* monoclinic beryllium orthosilicate (space group #7), temperature: 300: DFT (r2SCAN) lattice thermal conductivity along [001] at 300 K obtained by solving the BTE with r2SCAN force constants 95.32 W/m·K, κ_lat/α_linear (r2SCAN, 300 K) 19.58 MW/m
* monoclinic KSb (space group #14): AM05 formation energy -0.41 eV atom⁻¹ [observed: formation enthalpy -83 kJ/mol (298 K, thermochemical tables)]
* orthorhombic AuAlS₂ (space group #49): hybrid DFT (HSE06) calculated Eg^dir 2.54 eV, calculated band gap with SOC 1.88 eV, calculated SOC-corrected minimum direct gap 2.33 eV
* rhombohedral NiAu (space group #166): DFT (r2SCAN) electronic density of states near the Fermi level (within about 0.4 eV) 0.752 states/eV per atom, near-EF spin polarization -60.92 %, largest normal-mode wavenumber at the simulation cell's Brillouin-zone center 232.5 1/cm, highest spin magnetic moment among all atomic sites 0.859 μ_B